Simulation summary

Calculations on C12H8AgF6N6P (space group P-1) with HSE06 yield a calculated VBM–CBM gap of 1.6 eV. With r2SCAN+U, we obtain for Li4MnNb2WO12 (space group P1) a m*_DOS (electrons) of 1.7 mₑ, an effective density of states for electrons at room temperature of 5.4e+19 cm^-3, an energy difference from the first conduction band to the next with the same spin of 0.03 eV, a hole mass of 5.3 mₑ, a mdh* of 5.8 mₑ and an effective density of states for holes at room temperature of 3.5e+20 cm^-3. Calculations on ScTiAu2 (space group Pmm2) (superlattice period 1 + 1) with rMS-RPBEl yield a density of states N(E) averaged over approximately EF ± 0.4 eV of 0.883 states/eV per atom, a spin polarisation near the Fermi level of 26.74 % and a largest local spin magnetic moment μ_spin of 1.078 μB. Calculations on BaCa4Si3 (space group P4/mmm) with r2SCAN yield a stiffness coefficient c11 of 70.2 GPa, a stiffness coefficient c12 of 21.7 GPa, a stiffness coefficient c13 of 22.4 GPa, a stiffness coefficient c33 of 80.8 GPa, a stiffness coefficient c44 of 26.9 GPa and a stiffness coefficient c66 of 28.9 GPa. With r2SCAN, we obtain for Y2IrSn (space group P21/m) a stiffness coefficient c44 of 47.4 GPa, a stiffness coefficient c55 of 34.4 GPa, a stiffness coefficient c66 of 38.9 GPa, a stiffness coefficient c15 of -10.2 GPa, a stiffness coefficient c25 of 6.2 GPa and a stiffness coefficient c35 of 7.3 GPa. With r2SCAN+rVV10, we obtain for Ta2ReSeS5 (space group Cm) a volume per atom of 19 Å³ per atom. With SevenNet-l3i5+D3(BJ) (machine-learned potential), we obtain for BiAlSb2S6 (space group R3m) (remark: without LO-TO splitting) a maximum zone-center phonon frequency (no LO-TO splitting) of 390 cm⁻¹. Calculations on CoPt2Zn (space group P4/mmm) with r2SCAN yield a cohesion energy of 4.76 eV atom⁻¹, a theoretical density of 15.49 g/cc and a formation energy with SOC of -0.349 eV atom⁻¹. Calculations on 1T-Nb2CS2 with LDA yield a volume per atom of 15 Å³ per atom. When it is measured, the volume is 15.82 Å³/atom (diffraction). Calculations on Pt(001) bonded to Al-terminated LiAlO2(101) with r2SCAN+rVV10 yield an interlayer distance at the interface of 1.75 Å. With r2SCAN, we obtain for Y3Zn2Al7 (space group R-3m) a shear modulus G of 64.0 GPa, a Young's modulus E of 154 GPa, a Poisson's ratio (μ) of 0.20, a theoretical density of 4.30 g/cc, a K of 86.8 GPa and a universal anisotropy index A^U of 0.03. Calculations on KRuSe2 (space group R3m) with PET-OMat-S (machine-learned potential) (remark: without LO-TO splitting) yield a maximum zone-center phonon frequency (no LO-TO splitting) of 201 cm⁻¹. Calculations on Sr3Pd7B2 (space group R-3m) with r2SCAN yield an occupation n_4d per Pd atom of 9.3, a mean energy of the filled palladium 4d states measured from the Fermi level of -3.35 eV, an occupation n_2p per B atom of 2.4 and a mean energy of the filled boron 2p states measured from the Fermi level of -4.43 eV. With r2SCAN+rVV10, we obtain for Rb2CaCe2S6 (space group C2/m) an occupation n_4p per Rb atom of 6.0, a centroid of the occupied Rb 4p PDOS (E_VBM = 0) of -9.70 eV, an occupation n_5d per Ce atom of 2.2, an occupation n_4f per Ce atom of 1.0, a centroid of the occupied Ce 4f PDOS (E_VBM = 0) of -0.42 eV and an occupation n_3p per S atom of 4.8. Calculations on Sr5Al5Sb (space group P-6m2) with r2SCAN yield a position of the reflectivity dip of 540 nm and a R_min at the reflectivity dip of 46 %. Calculations on Mg2Pd (space group I4/mcm) with r2SCAN yield a ρab (phonon-limited, 300 K) of 7.478 μΩ cm, a ρph(300 K) along c of 15.24 μΩ cm, an electron-phonon interaction constant lambda of 0.184 and an electron mean free path (EMFP) at room temperature of 20.81 nm. Calculations on hexagonal WS2(0001)/rhombohedral Bi2GeTe4(0001) with r2SCAN+rVV10 yield a separation work of 0.26 J m⁻², a shortest interatomic distance across the interface of 3.48 Å and an interface dipole Δ of 0.05 eV. With r2SCAN, we obtain for Zr8NbBi2 (space group C2/m) a Drude plasma energy ħΩ_p of 2.01 eV, an rms electron group velocity at EF of 2.07 ×10⁵ m/s, a ρλ of 27.2 ×10⁻¹⁶ Ω m², a min. plasma freq. of 1.73 eV, a highest plasma frequency ωp in any direction of 2.28 eV and a ρλ product along the best axis of 21.9 ×10⁻¹⁶ Ω m². With HSE06, we obtain for In3GaPSb3 (space group R3m) a ΔEf of -0.2 eV atom⁻¹. With HSE06, we obtain for a neutral O monovacancy (VO) (on the site with bonds of Hf 2.12, Hf 2.14, Hf 2.23, Hf 2.24 Å) in polar orthorhombic HfO2 (q = 0) (remark: this method missed its lab check) an E_form vs. ½ O2(g) of 6.31 eV. With r2SCAN, we obtain for the (100) facet of CaV4O11 (space group C2/m) a surface ionization potential of 8.7 eV. Calculations on B1 InP with r2SCAN yield a ΔEf of -0.1 eV atom⁻¹. Experimentally, InP (F-43m) has a formation enthalpy of -88.7 kJ/mol (298 K). With r2SCAN, we obtain for Zr6CO2 (space group P-31m) an incompressibility of 166 GPa. Calculations on Sc5Rh2Ga5 (space group Immm) with r2SCAN yield a stiffness coefficient c11 of 180 GPa, a stiffness coefficient c12 of 54.2 GPa, a stiffness coefficient c13 of 86.8 GPa, a stiffness coefficient c22 of 188 GPa, a stiffness coefficient c23 of 62.9 GPa and a stiffness coefficient c33 of 181 GPa. With r2SCAN, we obtain for EuVO4 (space group I41/a) an O quadrupolar coupling magnitude of 1.79 MHz and a highest nuclear quadrupole resonance frequency of oxygen of 0.497 MHz. With r2SCAN+rVV10, we obtain for Sr4BiSe2I (space group P2/m) a calculated direct band gap of 0.33 eV and a bandgap calculated with spin–orbit coupling (SOC) of 0.09 eV. Calculations on InTe3 (space group Cmcm) with r2SCAN+rVV10 yield a bare Drude plasma energy of 5.82 eV, a lowest principal unscreened plasma frequency of 1.82 eV, a ħω of the lowest plasmon of 6.62 eV, a −Re(ε)/Im(ε) at a wavelength of 633 nm of 0.39, a percentage of solar radiation absorbed by an opaque slab of 32 % and a luminous transmittance T_lum for a 10 nm thin film of 24 %. With HSE06, we obtain for RaEuFe2O5 (space group I4/mmm) a calculated VBM–CBM gap of 0.0 eV. Calculations on Ba2MgRh4Sn3 (space group P-4m2) with r2SCAN yield a stiffness coefficient c11 of 126 GPa, a stiffness coefficient c12 of 57.3 GPa, a stiffness coefficient c13 of 72.7 GPa, a stiffness coefficient c33 of 113 GPa, a stiffness coefficient c44 of 33.8 GPa and a stiffness coefficient c66 of 36.7 GPa. With PBEsol, we obtain for MnNiGa (space group P63/mmc) a theoretical density of 8.359 g/cc, an average nearest-neighbour interatomic distance of 2.413 Å, a cell parameter a of 4.067 Å, a lattice parameter c of 5.086 Å and a mean Ga-site bond distance (CN = 11) of 2.559 Å. With r2SCAN, we obtain for Sr2ZrPt7Ge3 (space group I-4m2) a stiffness coefficient c11 of 190 GPa, a stiffness coefficient c12 of 102 GPa, a stiffness coefficient c13 of 107 GPa, a stiffness coefficient c33 of 186 GPa, a stiffness coefficient c44 of 59.7 GPa and a stiffness coefficient c66 of 50.6 GPa. With r2SCAN, we obtain for MgHf2C (space group P63/mmc) a bulk resistivity times mean free path along the axis where the product is largest of 41.7 ×10⁻¹⁶ Ω m².